compound, source, conventional cell volume
"C12H16FeN2O8 (C2/m, Z = 2, 293 K, diffraction)", measured, "739.7 Å³, or 9.48 Å³ per atom"
"TbInAu2 (Heusler type, Fm-3m, Z = 4, 298 K, cubic cell doubled relative to CsCl cell)", measured, "330.4 Å³, or 20.65 Å³ per atom"
"ThMn2Si2 (I4/mmm, Z = 2, diffraction)", measured, "169.7 Å³, or 16.97 Å³ per atom"
"NaPrSe2 (α-NaFeO2 type, R-3m, 12 atoms per cell, hexagonal axes)", measured, "327.8 Å³, or 27.32 Å³ per atom"
"ZrIrSi (orthorhombic Co2Si-type, Pnma, Z = 4, Pnma setting, powder X-ray diffraction)", measured, "191.6 Å³, or 15.97 Å³ per atom"
"CsF (Fm-3m, 8 atoms per cell, diffraction)", measured, "216.9 Å³, or 27.11 Å³ per atom"
"LaB3O6 (C2/c, Z = 4, diffraction)", measured, "421.1 Å³, or 10.53 Å³ per atom"
"CeRh3 (Pm-3m, 4 atoms per cell, polycrystal, powder X-ray diffraction)", measured, "64.72 Å³, or 16.18 Å³ per atom"
"Ba6Nb3HO14 (Pmn21, 48 atoms per cell, 298 K, diffraction)", measured, "780.7 Å³, or 16.26 Å³ per atom"
"Rb2LiTbCl6 (elpasolite (cubic K2NaAlF6 type), Fm-3m, Z = 4, powder X-ray diffraction)", measured, "1118 Å³, or 27.94 Å³ per atom"
"FeCr2O4 (cubic spinel, Fd-3m, 56 atoms per cell, 298 K)", measured, "587.8 Å³, or 10.50 Å³ per atom"
"CoSiH12O6F6 (R-3, hexagonal axes, Z = 3, diffraction)", measured, "736.6 Å³, or 9.44 Å³ per atom"
"RhSi (P213, 8 atoms per cell)", measured, "102.2 Å³, or 12.77 Å³ per atom"
"N2 (hcp, P63/mmc, Z = 2, 40 K)", measured, "93.29 Å³, or 23.32 Å³ per atom"
"TiS2 (hexagonal, P-3m1, Z = 1)", measured, "57.33 Å³, or 19.11 Å³ per atom"
"Ti4SiC3 (P63/mmc, Z = 2)", measured, "184.5 Å³, or 11.53 Å³ per atom"
"Ba2GdTaO6 (tetragonal, I4/m, 20 atoms per cell)", measured, "306.3 Å³, or 15.32 Å³ per atom"
"LiBaF3 (inverse cubic perovskite, Pm-3m, 5 atoms per cell, X-ray powder diffraction)", measured, "63.81 Å³, or 12.76 Å³ per atom"
"Cu2Te2Br2O5 (P-4, 22 atoms per cell, 25 K, Rietveld refinement of powder neutron diffraction)", measured, "385.2 Å³, or 17.51 Å³ per atom"
"Fe2As (Cu2Sb type, P4/nmm, Z = 2)", measured, "78.67 Å³, or 13.11 Å³ per atom"
"ThZn4 (body-centred tetragonal, I4/mmm, 10 atoms per cell)", measured, "189.8 Å³, or 18.98 Å³ per atom"
"Ge (st12, P43212, 12 atoms per cell)", measured, "245.5 Å³, or 20.45 Å³ per atom"
"CeSb (NaCl type, Fm-3m, Z = 4)", measured, "263.6 Å³, or 32.95 Å³ per atom"
"Ni2MnIn (L2_1 Heusler, cubic, Fm-3m, Z = 4, 293 K, X-ray diffraction)", measured, "223.3 Å³, or 13.96 Å³ per atom"
"C12H8IN3 (P-1, 48 atoms per cell, 123 K, diffraction)", measured, "537.4 Å³, or 11.20 Å³ per atom"
"USb2Au (P4/nmm, 8 atoms per cell)", measured, "188.2 Å³, or 23.52 Å³ per atom"
"Cu2FeSnS4 (stannite, I-42m, 16 atoms per cell)", measured, "321.4 Å³, or 20.08 Å³ per atom"
"GaMo4Se8 (Imm2, 26 atoms per cell, 35 K, diffraction)", measured, "525.2 Å³, or 20.20 Å³ per atom"
"Mn3Fe2Ge3O12 (Ia-3d, 160 atoms per cell, diffraction)", measured, "1766 Å³, or 11.04 Å³ per atom"
"In7Pt3 (Im-3m, 40 atoms per cell, 293 K, diffraction)", measured, "837.9 Å³, or 20.95 Å³ per atom"
"Rb2SiF6 (J1_1 (K2PtCl6 type), Fm-3m, 36 atoms per cell, diffraction)", measured, "607.6 Å³, or 16.88 Å³ per atom"
"WOCl4 (I4, Z = 2, crystal structure determination)", measured, "287.3 Å³, or 23.94 Å³ per atom"